## Ni5SiAs [P4/mmm]
PBEsol+DMFT results
electronic heat capacity coefficient γ: 11.424 mJ/(mol K²)

## orthorhombic gersdorffite (NiAsS), (010) surface plane, 11.2 Å slab
PBEsol+DMFT results
electronic heat capacity coefficient γ: 6.111 mJ/(mol K²)

## Pd2B(001) surface [Pnnm], 4.7 Å slab
PBEsol+DMFT results
electronic heat capacity coefficient γ: 3.084 mJ/(mol K²)

## NbCo2Pb [Fm-3m]
PBEsol+DMFT results
electronic heat capacity coefficient γ: 31.328 mJ/(mol K²)

## TiAuZn2 [F-43m]
PBEsol+DMFT results
electronic heat capacity coefficient γ: 5.780 mJ/(mol K²)

## Ti2ZrMoSe8 [P2/m]
PBEsol+DMFT results
electronic heat capacity coefficient γ: 21.56 mJ/(mol K²)

## NbPt4SSe9 [P3m1]
PBEsol+DMFT results
electronic heat capacity coefficient γ: 11.84 mJ/(mol K²)

## MnGa4 [Im-3m]
PBEsol+DMFT results
electronic heat capacity coefficient γ: 18.305 mJ/(mol K²)
experiment: Sommerfeld coefficient 9.15 mJ/(mol K²) (at low temperatures, by relaxation calorimetry, on several crystals glued together)

## Hf5Cr [Cmmm]
PBEsol+DMFT results
electronic heat capacity coefficient γ: 22.914 mJ/(mol K²)

## Ni8CuRhAl10 [I4/mmm]
PBEsol+DMFT results
electronic heat capacity coefficient γ: 20.32 mJ/(mol K²)

## TaCo4Al5 [P4/mmm], -0.5% (001) biaxial strain
PBEsol+DMFT results
electronic heat capacity coefficient γ: 11.15 mJ/(mol K²)

## Co2Pd3Pt4 [C2/m], on the lattice of Co2Pd3Ni4
PBEsol+DMFT results
electronic heat capacity coefficient γ: 80.109 mJ/(mol K²)